Calculated properties

| Crystal | Space group | Case | measured | Method | Remark | Result |
|---|---|---|---|---|---|---|
| CoC2O4·4H2O | P-1, #2 | - | - | r2SCAN+U+rVV10 | - | me* (17° from [001]) 3.1 m0; me* at 17° from the (010) plane normal 4.2 m0; effective electron mass at 15° to the a direction 29 m0 |
| Mn3Pt4Cu | P4/mmm, #123 | - | - | HSE03 | not the ground state; doubtful: it relaxed to a cell whose proportions differ from the given one's by over 8% | magnetization M 1.77 μ_B/atom |
| MgPb2Sn2Se5 | R3m, #160 | - | - | mBEEF | doubtful: it includes the strain energy of another functional's geometry | formation energy -0.57 eV per atom |
| silver aluminium sulfide | Pna2_1, #33 | at a pressure of 6 GPa | AgAlS2 (I-42d) at ambient pressure: band gap 3.13 eV (single crystal, room-temperature gap) | DD-RSH-CAM | - | computed VBM–CBM gap 4.22 eV |
| La2Cu2Al | P4/mbm, #127 | - | - | r²SCAN | - | per-atom electron population of the occupied La(5d) states 2.3; band center ε_5d − EF of occupied La states -2.09 eV; per-atom electron population of the occupied La(4f) states 0.2; band center ε_4f − EF of occupied La states -1.48 eV; per-atom electron population of the occupied Cu(3d) states 9.7; band center ε_3d − EF of occupied Cu states -3.35 eV |
| C10H8N2O4S | P-1, #2 | - | - | r2SCAN+rVV10 | - | mean atomic volume 9.8 Å3/atom |
| Ba2IrPtZn6 | Fm-3m | - | - | r²SCAN | - | per-atom electron population of the occupied Zn(3d) states 10; band center ε_3d − EF of occupied Zn states -7.09 eV |
| BaIr2Zn | R3m, #160 | - | - | r²SCAN | - | net magnetization 0.083 T; spin polarization at the Fermi level -55 % |
| L21 TaCo2Al | - | -1% biaxial strain parallel to (001) | unstrained TaCo2Al (L2_1, Fm-3m): saturation moment per atom 0.375 μB | GGA-PBEsol | doubtful: the smearing may have much effect on the result | magnetization M 0.49 μ_B/atom |
| YHf4N6 | Cmcm, #63 | - | - | r²SCAN | - | Y 4d projected DOS at the Fermi level (states/eV per Y atom) 0.089; Hf 5d projected DOS at the Fermi level (states/eV per Hf atom) 0.19; N 2p projected DOS at the Fermi level (states/eV per N atom) 0.029 |
| BaSr2Si3O9 | R3m, #160 | - | - | GGA-PBEsol | - | formation energy -2.86 eV per atom |
| CsCdAuS2 | Cmme, #67 | - | CsCdAuS2 (orthorhombic): band gap 3.06 eV | rVV10 | - | computed VBM–CBM gap 1.88 eV |